First-principles data

According to r2SCAN+rVV10, P2$_1$/c Sr$_2$B$_2$O$_5$(101) on Pnma ScAlO$_3$(001) has a work of separation (WoS) of 1.24 J m-2, a d$_{min}$ (film–substrate) of 1.49 Å and an interface dipole Δ of -4.10 eV.
According to DFT (r2SCAN), Na$_3$AlCr$_2$Se$_6$ (space group C2/m) has a principal EFG component V$_{zz}$ at the Al site of 0.22 ×10²¹ V/m², an aluminum electric field gradient (EFG) asymmetry parameter of 0.10, a magnitude of e²qQ/h at the Al site of 0.780 MHz, a highest zero-field quadrupole resonance frequency of the Al nuclei of 0.233 MHz, a principal EFG component V$_{zz}$ at the Cr site of 0.60 ×10²¹ V/m² and a chromium electric field gradient (EFG) asymmetry parameter of 0.03.
At the hybrid DFT (HSE06) level, CuGe$_2$SbTe$_4$ (space group R3m) shows a calculated direct gap E$_g$^dir of 0.55 eV.
According to DFT (r2SCAN), Rh3IrGe4 (space group Pm) (remark: metallic, and in good metals electrons carry most of the heat) has a B/G ratio of 2.66, a longitudinal sound velocity of 4.89 km s⁻¹, a transverse acoustic velocity of 2.44 km s⁻¹, a mean acoustic wave velocity of 2.74 km s⁻¹, a θ$_D$ of 329 K and a minimal lattice thermal conductivity (k$_{min}$) of 0.89 W/mK.
At the DFT (r2SCAN) level, Y$_2$Ir$_4$AlSi$_3$ (space group P-4m2) shows a 11 component of the elastic stiffness tensor in Voigt notation of 240 GPa, a 12 component of the elastic stiffness tensor in Voigt notation of 173 GPa, a 13 component of the elastic stiffness tensor in Voigt notation of 146 GPa, a 33 component of the elastic stiffness tensor in Voigt notation of 264 GPa, a 44 component of the elastic stiffness tensor in Voigt notation of 65.1 GPa and a 66 component of the elastic stiffness tensor in Voigt notation of 75.6 GPa.
According to r2SCAN+rVV10 with HSE06 band edges, Mg incorporated on the Cu sublattice ($\mathrm{Mg_{Cu}}$) in KCuS (space group Pnma) (in the growth that favours it most) has a formation energy (charge +1, Fermi level at VBM) of 1.05 eV, a formation energy (charge 0, Fermi level at VBM) of 2.94 eV and a formation energy (charge -1, Fermi level at VBM) of 5.93 eV.
According to DFT (r2SCAN), LaAl$_2$LuO$_6$ (space group P3m1) has a lowest zone-center optical phonon frequency (negative if imaginary) of 46.91 cm⁻¹, a direction-averaged optical dielectric constant of 3.877, a zero-frequency electronic refractive index (directional average) of 1.969 and an extraordinary minus ordinary refractive index of -0.114.
At the DFT (r2SCAN) level, BaHg$_2$O$_2$Cl$_2$ (space group P4/mbm) (at 300 K) shows a force from third-order IFCs as % of that from second-order IFCs at classical thermal displacements of 19, a percent 4-phonon contribution to τ⁻¹ of heat-carrying phonons of 14 and a percentage of lattice thermal conductivity from wave-like tunnelling of 17.
At the DFT (r2SCAN) level, Mg4Ag5Bi (space group P4/mmm) shows a ΔH$_f$ of -0.12 eV atom⁻¹.
At the r2SCAN + spin-orbit coupling level, NdAgPb (space group P6$_3$mc) (remark: The undoped crystal's own electrons and holes change the coefficient by 10 μV/K or more up to 10²⁰ per cm³ at 300 K, up to 10²⁰ at 600 K and up to 10²⁰ at 900 K, and the second set's often at heavier doping and lower temperature too. Those values, of which some even have their sign reversed, hang on the overlap, and on giving electrons and holes the same relaxation time. r2SCAN can close a real gap. In the DFT code and without spin-orbit coupling, HSE06 gives these bands no gap) shows an intrinsic a-axis thermopower at 300 K of -17 μV/K, an intrinsic a-axis thermopower at 600 K of -23 μV/K, an intrinsic a-axis thermopower at 900 K of -23 μV/K, a thermopower S (undoped, c direction, 300 K) of -46 μV/K, a thermopower S (undoped, c direction, 600 K) of -73 μV/K and a thermopower S (undoped, c direction, 900 K) of -74 μV/K.
According to r2SCAN+SOC, Sc$_3$Pd$_2$GaSn$_3$ (space group P-6) has a ΔH$_f$ of -0.74 eV atom⁻¹.
At the DFT (r2SCAN) level, KLiS$_2$O$_7$ (space group P-1) shows a V/N of 13.0 Å^3/atom.
According to r2SCAN + spin-orbit coupling, holes in digallium pentatelluride (space group I4/m) (remark: The undoped crystal's own electrons and holes change the coefficient by 10 μV/K or more up to 10¹⁸ per cm³ at 900 K, and the second set's often at heavier doping and lower temperature too. Those values hang on the gap, and on giving electrons and holes the same relaxation time. r2SCAN usually makes a gap too narrow. HSE06 gives these bands a gap of 1.44 eV) has a Seebeck coefficient at 600 K and a carrier concentration of 1e+18 cm⁻³ of 690 μV/K, a Seebeck coefficient at 600 K and a carrier concentration of 1e+19 cm⁻³ of 492 μV/K, a Seebeck coefficient at 600 K and a carrier concentration of 1e+20 cm⁻³ of 293 μV/K and a Seebeck coefficient at 600 K and a carrier concentration of 1e+21 cm⁻³ of 100 μV/K.
At the r2SCAN+rVV10 level, KLi2AcSb2 (space group P-3m1) shows a calculated lowest direct energy gap with spin–orbit effects of 1.41 eV.
At the hybrid DFT (HSE06) level, Zn$_4$SeS$_3$ (space group P-43m) shows an electronic dielectric constant of 5.36, a refr. index of 2.32, a double refraction of 0.000, a below-gap reflectance of 0.157 and an electronic contribution to the polarizability of 23.0 Å³ per formula unit.
Experiment gives unstrained Pt (Fm-3m) a volume of 15.09 Å³/atom (diffraction). According to DFT (PBEsol), platinum (+1.5% biaxial strain in the (111) plane) has a V/N of 15.2 Å^3/atom.
At the Boltzmann equation in r2SCAN+rVV10 level, As$_2$Te$_2$Se (space group R-3m) (temperature: 300) shows a mean fractional phonon linewidth at T = 300 K from r²SCAN Boltzmann transport calculations of 10.60 %.
At the DFT (r2SCAN) level, TiNb$_5$Co$_6$ (space group Immm) shows a net spin moment of 0.88 μB/atom.
According to DFT (r2SCAN), Ba$_2$TaMoN$_5$ (space group Cmc2$_1$) has an energy above the convex hull of 60 meV/atom, a cohesive energy per atom of 5.64 eV atom⁻¹, a crystal density of 6.86 g/cm³ and a ΔH$_f$ (incl. SOC) of -1.012 eV atom⁻¹.
At the r2SCAN+U+rVV10 level, TlCuMnCl$_6$ (space group C2) shows a m*$_{DOS}$ (electrons) of 3.1 m_0, a conduction band effective density of states N$_c$ at 300 K of 1.4e+20 cm^-3, a splitting between the lowest CB and the next like-spin CB of 4.40 eV, an absolute energy difference between the majority- and minority-spin conduction band edges of 0.41 eV, a m$_h$* of 1.2 m_0 and a valence-band density-of-states effective mass of 1.6 m_0.
At the Boltzmann transport with scattering in proportion to the density of states (r2SCAN's bands fitted to HSE06's, with spin-orbit coupling) level, Ba3Bi4 (space group Fdd2) (temperature: 600, bands: hse06, doping: 20) shows a Seebeck coefficient at 600 K and an electron concentration of 10²⁰ cm⁻³ with a scattering rate proportional to the density of states of -30 μV/K and a p-type Seebeck coefficient S (10²⁰ cm⁻³, 600 K, DOS-proportional scattering) of 56 μV/K.
According to DFT (r2SCAN), Cu$_2$AuSnSe$_4$ (space group I-42m) has a ħω_p (intraband, unscreened) of 2.79 eV, an energy of the lowest-lying plasmon of 14.86 eV, an absorptance averaged over the solar spectrum in the opaque limit of 68 %, a VLT (10 nm film) of 63 %, a width of the hyperbolic region of 0.00 eV and an average interband ε₂ between 800 and 2500 nm of 8.8.
At the r2SCAN+rVV10 level, LiAgAl$_2$Te$_4$ (space group I-4) shows a modulus of hydrostatic compression of 39.7 GPa.
According to r2SCAN + spin-orbit coupling, electrons as charge carriers in Ba$_3$CaGe$_2$ (space group Ibam) (remark: The undoped crystal's own electrons and holes change the coefficient by 10 μV/K or more up to 10¹⁸ per cm³ at 300 K, up to 10¹⁹ at 600 K and up to 10²⁰ at 900 K, and the second set's often at heavier doping and lower temperature too. Those values hang on the gap, and on giving electrons and holes the same relaxation time. r2SCAN usually makes a gap too narrow. HSE06 gives these bands a gap of 0.33 eV) has a maximum PF/τ at 300 K of 3.3 ×10¹⁰ W/(m K² s), a maximum PF/τ at 600 K of 12 ×10¹⁰ W/(m K² s) and a maximum PF/τ at 900 K of 19 ×10¹⁰ W/(m K² s).